Simulation summary

| Formula | Symmetry | Case | experiment | Theory | Remark | Result |
|---|---|---|---|---|---|---|
| As2LaLi3 (0001) | P-3m1, #164 | a half-occupied layer of Li termination above Li and As, from the bulk band edges | - | HSE | - | surface ionisation energy 3.3 eV |
| FeLi2O8S2 | P21/c, #14 | - | - | r²SCAN+U | - | single-crystal elastic constant C44 42.9 GPa; single-crystal elastic constant C55 24.8 GPa; single-crystal elastic constant C66 26.5 GPa; single-crystal elastic constant C15 2.9 GPa; single-crystal elastic constant C25 3.1 GPa; single-crystal elastic constant C35 -1.4 GPa |
| CdCoSe2 | P-4m2, #115 | - | - | optB88-vdW | not the ground state | mean atomic volume 24 Å3/atom |
| La2Sb4ScZr | P2/m, #10 | - | - | r²SCAN+rVV10 | - | Bader volume averaged over La sites 23.8 Å³; Bader volume averaged over Sc sites 12.6 Å³; Bader volume averaged over Zr sites 16.8 Å³; Bader volume averaged over Sb sites 39.4 Å³ |
| Al2Ga4Sc3 | C2/m, #12 | - | - | r²SCAN | - | Bader volume averaged over Sc sites 12.1 Å³; Bader volume averaged over Ga sites 24.1 Å³; Bader volume averaged over Al sites 13.2 Å³ |
| Ca4PS2 | Cmcm, #63 | - | - | r²SCAN+rVV10 | - | mean atomic volume 25 Å3/atom |
| BaCa2MgO | P4/mmm, #123 | cell parameters taken from BaSr2MgO | - | WC | - | lowest optical-branch frequency at the BZ center (negative for an imaginary mode) -102.2 cm^-1 |
| tritin tetraoxide | P21/c, #14 | C_O, on the 4e position, fractional coordinates 0.23, 0.68, 0.5 | - | r²SCAN+rVV10 with HSE06 band edges | - | transition level (4+/2+) below E_c 2.20 eV; double donor level (2+/+) below E_c 2.20 eV; double acceptor level (-/2-) above E_v 2.12 eV; double acceptor level (-/2-) below E_c 0.37 eV |
| manganese(II) metasilicate | Pmma, #51 | - | MnSiO3 (P-1): volume 11.50 Å³/atom (diffraction) | rVV10 | not the ground state | mean atomic volume 12 Å3/atom |
| spinel Mg2O4V | - | - | - | DFT-LDA | - | density of states N(E) averaged over approximately E_F ± 0.4 eV 0.378 states/eV per atom; degree of spin polarisation around E_F 97.54 %; maximum spin magnetic moment on a single atom 0.921 μB |
| amorphous Zr0.61Al0.39O1.8 | - | - | - | r²SCAN+rVV10 | a learned potential made the glass; this method failed its lab check; its conductivities tend to be low | diffuson thermal conductivity (Allen-Feldman) at room temperature 1.09 W m⁻¹ K⁻¹; coefficient of thermal diffusivity at room temperature 0.433 mm²/s |
| amorphous Se0.46Te0.29As0.16Ge0.09 | - | - | - | r²SCAN | a learned potential made the glass | dielectric constant κ (static) 14.921 |